DFT results

r2SCAN+U run on Cu3Al2(SeO3)6 [P21/c] finished: energy above hull = 0.0 meV/atom, density = 4.50 g/cm³
r2SCAN+rVV10 run on Gd2ICl5 [#6] finished: energy above hull = 23 meV/atom, cohesive energy = 4.56 eV/atom, density = 4.79 g/cm³, formation energy with spin-orbit coupling = -2.481 eV/atom
r²SCAN run on LaAcN2 [#166] finished: energy above hull = 22 meV/atom, cohesive energy = 5.65 eV/atom, density = 8.22 g/cm³, formation energy with spin-orbit coupling = -1.390 eV/atom
r²SCAN run on MgB12 [#225] finished: energy above hull = 90 meV/atom, cohesive energy = 5.86 eV/atom, density = 2.50 g/cm³; vs lab value: MgB12 (phase not stated): density 2.44 g/cm³ (pycnometry)
r²SCAN run on Ba4Nb2WO12 [#160] finished: energy above hull = 0.0 meV/atom, cohesive energy = 6.42 eV/atom, density = 6.78 g/cm³, formation energy with spin-orbit coupling = -3.102 eV/atom
r2SCAN+rVV10 run on C7H9N2O4P [#2] finished: energy above hull = 194 meV/atom, cohesive energy = 4.90 eV/atom, density = 1.65 g/cm³
r²SCAN run on AgMgRhCl6 [P-31c] finished: energy above hull = 10 meV/atom, cohesive energy = 3.22 eV/atom, density = 3.73 g/cm³
r2SCAN+rVV10 run on Ag4IBr3 [#31] finished: energy above hull = 61 meV/atom, cohesive energy = 2.66 eV/atom, density = 5.38 g/cm³, formation energy with spin-orbit coupling = -0.325 eV/atom
r2SCAN+rVV10 run on SrCaBr4 [P2/m] finished: energy above hull = 39 meV/atom, cohesive energy = 4.00 eV/atom, density = 3.60 g/cm³
r²SCAN run on RbCON4H [#2] finished: energy above hull = 208 meV/atom, cohesive energy = 4.49 eV/atom, density = 2.53 g/cm³
r²SCAN run on Na3H5Se4O16 [#2] finished: energy above hull = 1 meV/atom, cohesive energy = 3.57 eV/atom, density = 3.07 g/cm³
r2SCAN+U run on CoTe2O5 [#62] finished: energy above hull = 14 meV/atom, density = 5.55 g/cm³, formation energy with spin-orbit coupling = -1.209 eV/atom
r2SCAN+rVV10 run on Tl(HF)2(AsF6)F2 [#14] finished: energy above hull = 0.0 meV/atom, cohesive energy = 3.40 eV/atom, density = 4.74 g/cm³, formation energy with spin-orbit coupling = -2.039 eV/atom
r²SCAN run on LiBeN [P21/c] finished: energy above hull = 0.0 meV/atom, cohesive energy = 4.39 eV/atom, density = 1.97 g/cm³
r2SCAN+rVV10 run on PbTe [#194] finished: energy above hull = 44 meV/atom, cohesive energy = 3.25 eV/atom, density = 8.01 g/cm³, formation energy with spin-orbit coupling = -0.361 eV/atom; vs lab value: PbTe (Fm-3m): cohesive energy 465 kJ/mol (heats of formation), formation enthalpy -70.6 kJ/mol (at 298 K); PbTe (altaite, Fm-3m): density 8.16 g/cm³ (293 K)
r2SCAN+U run on KCo(HCO2)3 [P6322] finished: energy above hull = 120 meV/atom, density = 2.13 g/cm³
r²SCAN run on K3EuSi2O7 [#194] finished: energy above hull = 0.0 meV/atom, cohesive energy = 5.39 eV/atom, density = 3.46 g/cm³; vs lab value: K3EuSi2O7 (type A): density 3.41 g/cm³ (single crystal)
r²SCAN run on Ba3Ho2WO9 [#164] (remark: 4f levels left out) finished: energy above hull = 0.0 meV/atom, density = 7.70 g/cm³, formation energy with spin-orbit coupling = -3.284 eV/atom
r²SCAN run on Tl2Cu3PdF12 [#5] finished: energy above hull = 22 meV/atom, cohesive energy = 3.50 eV/atom, density = 5.51 g/cm³, formation energy with spin-orbit coupling = -1.787 eV/atom
r2SCAN+rVV10 run on CsCl-type CsBr finished: energy above hull = 0.0 meV/atom, cohesive energy = 3.19 eV/atom, density = 4.57 g/cm³; vs lab value: cohesive energy 139.7 kcal/mol, density 4.44 g/cm³ (cubic)
r²SCAN run on CaZn2(O2)(PO4)2 [Pbcn] finished: energy above hull = 35 meV/atom, cohesive energy = 4.81 eV/atom, density = 3.20 g/cm³
r²SCAN run on Cs2RbK3F6 [#12] finished: energy above hull = 20 meV/atom, cohesive energy = 3.70 eV/atom, density = 3.66 g/cm³
r²SCAN run on CuHf2F11 [C2/c] finished: energy above hull = 75 meV/atom, cohesive energy = 5.19 eV/atom, density = 5.76 g/cm³, formation energy with spin-orbit coupling = -3.309 eV/atom
r2SCAN+rVV10 run on Cs2SrCuCl6 [I4/mmm] finished: energy above hull = 40 meV/atom, cohesive energy = 3.61 eV/atom, density = 3.57 g/cm³
r²SCAN run on SrSiH6 [R-3m] finished: energy above hull = 6 meV/atom, cohesive energy = 2.83 eV/atom, density = 2.59 g/cm³
r²SCAN run on SrCa2IrO6 [#14] finished: energy above hull = 72 meV/atom, cohesive energy = 5.31 eV/atom, density = 5.55 g/cm³, formation energy with spin-orbit coupling = -2.302 eV/atom
r²SCAN run on Ba(SCN)Cl [#11] finished: energy above hull = 80 meV/atom, cohesive energy = 5.05 eV/atom, density = 3.26 g/cm³
r2SCAN+rVV10 run on Na3Ba2YbBiSb2 [#38] finished: energy above hull = 29 meV/atom, cohesive energy = 2.99 eV/atom, density = 5.46 g/cm³, formation energy with spin-orbit coupling = -0.950 eV/atom
r2SCAN+rVV10 run on ZnWO4 [C2/c] finished: energy above hull = 67 meV/atom, cohesive energy = 5.70 eV/atom, density = 7.36 g/cm³, formation energy with spin-orbit coupling = -2.108 eV/atom; vs lab value: ZnWO4 (P2/c): formation enthalpy -1231 kJ/mol (298 K, Kubaschewski's thermochemical tables); ZnWO4 (sanmartinite, P2/c): density 7.872 g/cm³ (X-ray density)
r²SCAN run on SrCuAlSe3 [#11] finished: energy above hull = 95 meV/atom, cohesive energy = 4.01 eV/atom, density = 5.16 g/cm³
r2SCAN+rVV10 run on CsCuCm2S4 [#63] finished: energy above hull = 0.0 meV/atom, cohesive energy = 5.02 eV/atom, density = 6.82 g/cm³, net moment = 0.00 μB per formula unit, formation energy with spin-orbit coupling = -1.814 eV/atom
r²SCAN run on Na3BiSc2Se6 [#12] finished: energy above hull = 10 meV/atom, cohesive energy = 3.90 eV/atom, density = 4.78 g/cm³, formation energy with spin-orbit coupling = -1.475 eV/atom